r2SCAN+U shifted to the HSE06 gap predicts that Cs₂NaCeCl₆ in Fm3̄m has a zero-frequency electronic refractive index of 1.58, a high-frequency dielectric constant ε_∞ of 2.49, an index of refraction at 589 nm of 1.59, an Abbe no. of 63, an energy at which direct absorption first reaches 1 per micrometre of 6.16 eV and a calculated absorption threshold measured from the band-gap energy of 1.33 eV.
r2SCAN+rVV10 shifted to the HSE06 gap gives C₁₆H₁₂N₂OS in P1̄ a zero-frequency electronic refractive index of 1.86, a high-frequency dielectric constant ε_∞ of 3.44, an index of refraction at 589 nm of 1.92, an optical birefringence (λ → ∞) of 0.217, a birefringence at 589 nm of 0.252 and an Abbe no. of 16.
r2SCAN+rVV10 shifted to the HSE06 gap gives Ba2SrSb2 in P21/c a zero-frequency electronic refractive index of 2.78, a high-frequency dielectric constant ε_∞ of 7.72, an index of refraction at 589 nm of 3.64, an optical birefringence (λ → ∞) of 0.051, a birefringence at 589 nm of 0.349 and an energy at which direct absorption first reaches 1 per micrometre of 1.85 eV.
r2SCAN+rVV10 shifted to the HSE06 gap predicts that Tl₂InBr₅ in I4mm has a zero-frequency electronic refractive index of 1.97, a high-frequency dielectric constant ε_∞ of 3.87, an index of refraction at 589 nm of 2.04, an optical birefringence (λ → ∞) of 0.061, a birefringence at 589 nm of 0.072 and an Abbe no. of 19.
r2SCAN+rVV10 shifted to the HSE06 gap gives C₁₅H₁₇N₃O₂ in P2₁ a zero-frequency electronic refractive index of 1.74, a high-frequency dielectric constant ε_∞ of 3.04, an index of refraction at 589 nm of 1.78, an optical birefringence (λ → ∞) of 0.241, a birefringence at 589 nm of 0.278 and an Abbe no. of 26.
r2SCAN+U shifted to the HSE06 gap gives Cu₂CoCl₄ in I4̄2m a zero-frequency electronic refractive index of 1.93, a high-frequency dielectric constant ε_∞ of 3.72, an index of refraction at 589 nm of 2.02, an optical birefringence (λ → ∞) of 0.046, a birefringence at 589 nm of 0.079 and an Abbe no. of 10.
r2SCAN shifted to the HSE06 gap predicts that Sr₂EuBiO₆ in R3̄ has a zero-frequency electronic refractive index of 1.91, a high-frequency dielectric constant ε_∞ of 3.65, an index of refraction at 589 nm of 1.95, an optical birefringence (λ → ∞) of 0.017, a birefringence at 589 nm of 0.015 and an Abbe no. of 31.
r2SCAN shifted to the HSE06 gap predicts that Sr₂Ga₂O₅ in Pbca has a zero-frequency electronic refractive index of 1.79, a high-frequency dielectric constant ε_∞ of 3.19, an index of refraction at 589 nm of 1.81, an optical birefringence (λ → ∞) of 0.002, a birefringence at 589 nm of 0.002 and an Abbe no. of 43.
r2SCAN+U shifted to the HSE06 gap gives SrNi₂TeO₆ in R3 a zero-frequency electronic refractive index of 2.00, a high-frequency dielectric constant ε_∞ of 4.01, an index of refraction at 589 nm of 2.05, an optical birefringence (λ → ∞) of 0.008, a birefringence at 589 nm of 0.009 and an Abbe no. of 28.
r2SCAN shifted to the HSE06 gap predicts that Sr₂Zn₃(PO₄)₂(TeO₃)₂ in P2₁/c has a zero-frequency electronic refractive index of 1.81, a high-frequency dielectric constant ε_∞ of 3.28, an index of refraction at 589 nm of 1.84, an optical birefringence (λ → ∞) of 0.086, a birefringence at 589 nm of 0.096 and an Abbe no. of 40.
r2SCAN+rVV10 shifted to the HSE06 gap predicts that ZrOTe in P4/nmm has a zero-frequency electronic refractive index of 3.21, a high-frequency dielectric constant ε_∞ of 10.3, an index of refraction at 589 nm of 3.98, an optical birefringence (λ → ∞) of 0.537, a birefringence at 589 nm of 0.888 and an energy at which direct absorption first reaches 1 per micrometre of 1.70 eV.
r2SCAN+rVV10 shifted to the HSE06 gap predicts that Be₂Br₃Cl in Cm has a zero-frequency electronic refractive index of 1.76, a high-frequency dielectric constant ε_∞ of 3.08, an index of refraction at 589 nm of 1.78, an optical birefringence (λ → ∞) of 0.062, a birefringence at 589 nm of 0.066 and an Abbe no. of 46.
r2SCAN shifted to the HSE06 gap gives SrAlSnH in P3m1 a zero-frequency electronic refractive index of 3.45, a high-frequency dielectric constant ε_∞ of 11.9, an index of refraction at 589 nm of 4.79, an optical birefringence (λ → ∞) of 0.488, a birefringence at 589 nm of 1.252 and an energy at which direct absorption first reaches 1 per micrometre of 1.68 eV.
r2SCAN+rVV10 shifted to the HSE06 gap predicts that Rb₃BrF₂ in Immm has a zero-frequency electronic refractive index of 1.52, a high-frequency dielectric constant ε_∞ of 2.30, an index of refraction at 589 nm of 1.53, an optical birefringence (λ → ∞) of 0.008, a birefringence at 589 nm of 0.009 and an Abbe no. of 51.
r2SCAN+U shifted to the HSE06 gap gives Ca₂NbVO₆ in P2₁/c a zero-frequency electronic refractive index of 2.21, a high-frequency dielectric constant ε_∞ of 4.90, an index of refraction at 589 nm of 2.34, an optical birefringence (λ → ∞) of 0.049, a birefringence at 589 nm of 0.087 and an energy at which direct absorption first reaches 1 per micrometre of 2.65 eV.
r2SCAN shifted to the HSE06 gap gives InZrF₅ in C2/c a zero-frequency electronic refractive index of 1.66, a high-frequency dielectric constant ε_∞ of 2.74, an index of refraction at 589 nm of 1.69, an optical birefringence (λ → ∞) of 0.026, a birefringence at 589 nm of 0.031 and an Abbe no. of 25.
r2SCAN+U shifted to the HSE06 gap predicts that Co₃F₈·2H₂O in P1̄ has a zero-frequency electronic refractive index of 1.66, a high-frequency dielectric constant ε_∞ of 2.75, an index of refraction at 589 nm of 1.79, an optical birefringence (λ → ∞) of 0.099, a birefringence at 589 nm of 0.292 and an energy at which direct absorption first reaches 1 per micrometre of 1.96 eV.
r2SCAN shifted to the HSE06 gap gives YAlO3 in Pnma a zero-frequency electronic refractive index of 1.90, a high-frequency dielectric constant ε_∞ of 3.60, an index of refraction at 589 nm of 1.92, an optical birefringence (λ → ∞) of 0.026, a birefringence at 589 nm of 0.027 and an Abbe no. of 62. Experiment gives it a refractive index of 1.95, an electronic permittivity of 3.677 (orthorhombic distorted perovskite (Pbnm), single crystal, along a, 300 K, spectroscopic ellipsometry) and a size of the birefringence of 0.017 (single crystal, at 589 nm).
r2SCAN shifted to the HSE06 gap predicts that Ba₅Mo₂N₇ in P1̄ has a zero-frequency electronic refractive index of 2.47, a high-frequency dielectric constant ε_∞ of 6.09, an index of refraction at 589 nm of 2.66, an optical birefringence (λ → ∞) of 0.123, a birefringence at 589 nm of 0.327 and an energy at which direct absorption first reaches 1 per micrometre of 1.81 eV.
r2SCAN+rVV10 shifted to the HSE06 gap predicts that Ce₂OSBr₂ in Pmc2₁ has a zero-frequency electronic refractive index of 2.03, a high-frequency dielectric constant ε_∞ of 4.12, an index of refraction at 589 nm of 2.10, an optical birefringence (λ → ∞) of 0.052, a birefringence at 589 nm of 0.067 and an energy at which direct absorption first reaches 1 per micrometre of 2.62 eV.
r2SCAN+rVV10 shifted to the HSE06 gap gives Rb₂KTlBr₄ in P2/m a zero-frequency electronic refractive index of 1.74, a high-frequency dielectric constant ε_∞ of 3.04, an index of refraction at 589 nm of 1.79, an optical birefringence (λ → ∞) of 0.008, a birefringence at 589 nm of 0.009 and an Abbe no. of 26.
r2SCAN+rVV10 shifted to the HSE06 gap gives Li₃Y₃USe₈ in R3̄m a zero-frequency electronic refractive index of 2.39, a high-frequency dielectric constant ε_∞ of 5.72, an index of refraction at 589 nm of 2.55, an optical birefringence (λ → ∞) of 0.138, a birefringence at 589 nm of 0.218 and an energy at which direct absorption first reaches 1 per micrometre of 2.32 eV.
r2SCAN+rVV10 shifted to the HSE06 gap gives C₄H₈F₂O₆Pb₂S₂ in C2/c a zero-frequency electronic refractive index of 1.75, a high-frequency dielectric constant ε_∞ of 3.06, an index of refraction at 589 nm of 1.77, an optical birefringence (λ → ∞) of 0.012, a birefringence at 589 nm of 0.012 and an Abbe no. of 45.
r2SCAN shifted to the HSE06 gap gives Cu6GaO8Cl in Fm-3m a zero-frequency electronic refractive index of 4.49, a high-frequency dielectric constant ε_∞ of 20.1, an index of refraction at 589 nm of 2.21, an energy at which direct absorption first reaches 1 per micrometre of 0.61 eV, a calculated absorption threshold measured from the band-gap energy of 0.00 eV and an energy at which direct absorption first reaches 10 per micrometre of 0.68 eV.
r2SCAN+U shifted to the HSE06 gap gives MgV₄Sb₂(PO₄)₆ in C2 a zero-frequency electronic refractive index of 1.99, a high-frequency dielectric constant ε_∞ of 3.94, an index of refraction at 589 nm of 2.01, an optical birefringence (λ → ∞) of 0.298, a birefringence at 589 nm of 0.442 and an energy at which direct absorption first reaches 1 per micrometre of 1.34 eV.
r2SCAN+rVV10 shifted to the HSE06 gap predicts that CsInGa₂Cl₈ in P3̄ has a zero-frequency electronic refractive index of 1.75, a high-frequency dielectric constant ε_∞ of 3.05, an index of refraction at 589 nm of 1.78, an optical birefringence (λ → ∞) of 0.022, a birefringence at 589 nm of 0.025 and an Abbe no. of 28.
r2SCAN shifted to the HSE06 gap + spin-orbit coupling gives RbAtF in I4/mmm a zero-frequency electronic refractive index of 1.98, a high-frequency dielectric constant ε_∞ of 3.92, an index of refraction at 589 nm of 2.18, an optical birefringence (λ → ∞) of 0.602, a birefringence at 589 nm of 1.023 and an energy at which direct absorption first reaches 1 per micrometre of 1.80 eV.
r2SCAN shifted to the HSE06 gap gives neodymium oxyhydride in P4/nmm a zero-frequency electronic refractive index of 2.09, a high-frequency dielectric constant ε_∞ of 4.35, an index of refraction at 589 nm of 2.15, an optical birefringence (λ → ∞) of 0.028, a birefringence at 589 nm of 0.038 and an Abbe no. of 23.
r2SCAN+rVV10 shifted to the HSE06 gap predicts that RbNaTl₂Br₈ in I4̄ has a zero-frequency electronic refractive index of 1.97, a high-frequency dielectric constant ε_∞ of 3.88, an index of refraction at 589 nm of 2.11, an optical birefringence (λ → ∞) of 0.058, a birefringence at 589 nm of 0.080 and an energy at which direct absorption first reaches 1 per micrometre of 2.60 eV.
r2SCAN shifted to the HSE06 gap gives AcTc₂O₈Br in C2/m a zero-frequency electronic refractive index of 1.92, a high-frequency dielectric constant ε_∞ of 3.70, an index of refraction at 589 nm of 2.01, an optical birefringence (λ → ∞) of 0.051, a birefringence at 589 nm of 0.046 and an Abbe no. of 13.
r2SCAN shifted to the HSE06 gap gives Pr₅Ta₂O₁₂ in C2/m a zero-frequency electronic refractive index of 2.17, a high-frequency dielectric constant ε_∞ of 4.71, an index of refraction at 589 nm of 1.89, an optical birefringence (λ → ∞) of 0.324, a birefringence at 589 nm of 0.458 and an energy at which direct absorption first reaches 1 per micrometre of 1.69 eV.
r2SCAN shifted to the HSE06 gap gives Ag₄TeO₅ in I4/m a zero-frequency electronic refractive index of 2.67, a high-frequency dielectric constant ε_∞ of 7.12, an index of refraction at 589 nm of 2.66, an optical birefringence (λ → ∞) of 0.009, a birefringence at 589 nm of 0.616 and an energy at which direct absorption first reaches 1 per micrometre of 1.01 eV.